ZnZr3C2 (space group P63/mmc) / PET-OMat-S (machine-learned potential) / lowest optical phonon frequency at Γ (imaginary shown as negative): 30.14 cm^-1
ZrWSi (space group Ima2) / rSCAN / formation energy per atom: -0.42 eV/atom
Fe1 Ge2 Ni9 (space group P4/mmm, tetragonal) / r2SCAN / real part of the dielectric function at 633 nm: -15 / ε2 at 633 nm: 30
C16H16O6 (space group P-1, triclinic) / r2SCAN+rVV10 / E_above_hull: 226 meV/atom / cohesive energy: 4.99 eV/atom / ρ_calc: 1.48 g/cc
Al1 Au1 Zr1 (space group F-43m, cubic) / r2SCAN / calculated energy band gap: 0.74 eV
beta-Ga2O3 (space group C2/m, monoclinic), Hf–Zn complex (Hf_Ga–Zn_Ga) / HSE06 / transition level ε(+/0) measured from the VBM: 0.58 eV / donor ionization energy (+/0): 3.60 eV
Mo3Ga(111) grown on Ge(111) / r2SCAN+rVV10 / d_min (film–substrate): 2.47 Å / potential step due to the interface dipole: -0.912 eV
Ag1 Ga2 Zn8 (space group C2/m, monoclinic) / r2SCAN / DOS at EF: 0.25 per eV per atom
Al4 Fe1 Ir3 (space group P4/mmm, tetragonal) / r2SCAN / orbital-resolved DOS at EF for Fe 3d (eV⁻¹ per Fe atom): 0.77 / orbital-resolved DOS at EF for Ir 5d (eV⁻¹ per Ir atom): 0.13 / orbital-resolved DOS at EF for Al 3p (eV⁻¹ per Al atom): 0.075
Cs1 H1 S3 (space group P2_1, monoclinic) / HSE06 (remark: doubtful) / harmonic average of the effective mass of holes over crystal directions: 2.513 m_0
Mn4Ta2O9 (space group P-3c1) / r2SCAN+U / bulk modulus divided by modulus of rigidity: 2.83 / compressional wave velocity: 5.84 km s⁻¹ / vt: 2.86 km s⁻¹ / average sound velocity: 3.21 km s⁻¹ / Debye temperature TD: 421 K / minimum lattice thermal conductivity: 1.2 W m⁻¹ K⁻¹
Mg1 Nb2 O6 (space group Pbcn, orthorhombic) / r2SCAN (remark: without LO-TO splitting) / highest optical phonon frequency at Γ: 907 cm^-1 [experiment: Mg1 Nb2 O6 (Pbcn): highest zone-centre phonon 906.8 cm⁻¹ (powder, doped, Raman)]